orthorhombic NiCoFeO4 (Imma) | r2SCAN+U | formation energy per atom -1.37 eV/atom
rhombohedral CuRuO2 (R-3m) | r2SCAN | cell volume per atom 11.2 Å^3/atom
monoclinic Ba4Ti3Si3O16 (Pc) | HSE06 | theoretical band gap E_g 5.53 eV
tetragonal FeNi3ZnAl3 (P4mm), (110) slab, 4.1 Å film | PBE | E_surf 1.61 J/m^2
orthorhombic DyIrSi (Pnma) | r2SCAN | formation energy per atom -1.16 eV/atom
B2 cobalt monoaluminide (Pm-3m) | LDA | c44 160.7 GPa | polycrystalline Poisson's ratio ν (Hill average) 0.251 | longitudinal wave velocity of the polycrystalline aggregate 7.591 km s⁻¹ | S-wave velocity of the polycrystalline material 4.378 km s⁻¹ | Debye temperature derived from elastic moduli 652.9 K [experiment: Debye temperature 630 K (calorimetric, adiabatic low-temperature calorimetry)]
hexagonal EuPd3Si2 (P6/mmm) | PBE | maximum local magnetic moment 6.79 Bohr magnetons | spontaneous magnetization 0.78 T | magnitude of the spin polarization at the Fermi level 30 % | energy change from FM to the most stable non-FM ordering 19 meV per magnetic atom
tetragonal V6WOs (P4/mmm) | r2SCAN | formation energy per atom -0.24 eV/atom
trigonal RbBe2F5 (P321) | r2SCAN0 | theoretical minimum vertical gap between the valence and conduction bands 10.66 eV | ρ 2.89 g/cm³ | energy relative to the most stable decomposition products -7 meV atom⁻¹
orthorhombic Ag2BaGeSe4 (I222) | PBE | ρ 5.51 g/cm³ | energy relative to the most stable decomposition products -30 meV atom⁻¹ | E_coh per atom 3.37 eV/atom [experiment: density 5.821 g/cm³ (orthorhombic, X-ray density)]
cubic K2S (dipotassium sulfide) (Fm-3m) | r2SCAN | ρ 1.80 g/cm³ | energy relative to the most stable decomposition products -188 meV atom⁻¹ | E_coh per atom 2.82 eV/atom [experiment: density 1.74 g/cm³ (cubic, 298 K), cohesive energy 2.89 eV per atom (heats of formation)]
orthorhombic Y2WO6 (yttrium oxytungstate) (P212121) | r2SCAN+rVV10 | ρ 6.56 g/cm³ | energy relative to the most stable decomposition products 22 meV atom⁻¹ | E_coh per atom 7.15 eV/atom [experiment: Y2WO6 (P21/m): density 6630 kg/m³]
PrIr2Si2 (P4/nmm) | PBEsol, at 300 K with vibrations | V(300 K) from PBEsol including phonons 17.17 Å^3/atom
vacancy-ordered double perovskite Cs2SnCl6 (Fm-3m), -0.5% biaxial strain in the (001) plane | LDA | electron band mass 0.54 m_e
orthorhombic BaLaFe3O7 (Cmm2) | r2SCAN+U | energy gain of the lowest magnetic state found (collinear or noncollinear) over the trial's own order 12.1 meV per magnetic atom | noncollinear stabilization energy with the crystal structure held fixed 10.4 meV per magnetic atom | spin-spin angle θ_ij of the nearest noncollinear pair 127 ° | E(lowest collinear) − E(noncollinear) 9.6 meV per magnetic atom | stabilisation energy of non-coplanar magnetic order with respect to the lowest-energy planar or collinear order 0.0 meV per magnetic atom | E_FM − E_min (minimum over collinear and non-collinear orders) 186 meV per magnetic atom
hexagonal tantalum diboride | LDA+SOC | theoretical band gap E_g 0.00 eV [experiment: band gap 0 eV (metallic, no gap)]
cubic HgZnP (F-43m) | PBEsol | lowest zone-centre optic mode frequency (negative when imaginary) 77.19 cm^-1
tetragonal Ti3B2 (P4/mbm) | r2SCAN | rigidity modulus 136 GPa | Young's modulus E 325 GPa
rhombohedral In3AlO6 (R3), germanium substitutional on indium (site 1 of 3), 1 in 12 | LDA | theoretical largest spacing between adjacent energy levels near the Fermi level 1.490 eV | theoretical ε(lowest unoccupied) − ε(highest occupied) 0.000 eV
otavite (cadmium(II) carbonate) (R-3c), +1.5% uniaxial strain along [0001] | PBEsol | ⟨ε_⊥⟩ -0.411 %
monoclinic SnSiGeO6 (P2) | LDA (remark: doubtful) | direction-averaged hole mass m_h (harmonic mean) 2.562 m_e
cubic LiTl2InF6 (Fm-3m) | r2SCAN+rVV10 | ρ 7.43 g/cm³ | energy relative to the most stable decomposition products -15 meV atom⁻¹ | E_coh per atom 4.02 eV/atom
monoclinic Tl3BiCl6 (P21/c) | DD-RSH-CAM with spin-orbit coupling | theoretical band gap E_g 3.48 eV
GaSbSe (P3m1), start: r²SCAN | GW (G0W0@r2SCAN) | theoretical band gap E_g 0.50 eV
tetragonal Mg4SnSi (P4/mmm) | PBEsol | cell volume per atom 23.2 Å^3/atom
tetragonal AgAuSn (I4/mmm) | PBE | formation energy per atom -0.11 eV/atom
rorisite (CaFCl) (P4/nmm), at 6 GPa | r2SCAN0 | theoretical minimum vertical band gap 8.190 eV
YThN2 (R-3m) | r2SCAN | net spin moment 0.00 μB per atom
trigonal NiZrSe2 (P3m1) | PBEsol, harmonic | softest optical mode frequency at q = 0 in GGA-PBEsol (negative if unstable) 118 cm^-1 | GGA-PBEsol frequency of the top Gamma-point phonon excluding the LO shift 295 cm^-1 | PBEsol-calculated frequency of the lowest-lying cell-doubling phonon (negative for an unstable mode) 47 cm^-1 | largest imaginary phonon frequency from PBEsol (shown as negative, 0 if none) 0 cm^-1 | maximum phonon frequency (PBEsol) 316 cm^-1 | centroid of the PBEsol phonon density of states 175 cm^-1
KTiPSe5 (C2/m) | HSE06 | theoretical minimum vertical gap between the valence and conduction bands 1.76 eV
CsMgFeSe3 (Cmcm) | r2SCAN+rVV10 | theoretical band gap E_g 1.36 eV
trigonal TaAl (P-3m1) | PBEsol | lowest zone-centre optic mode frequency (negative when imaginary) -37.77 cm^-1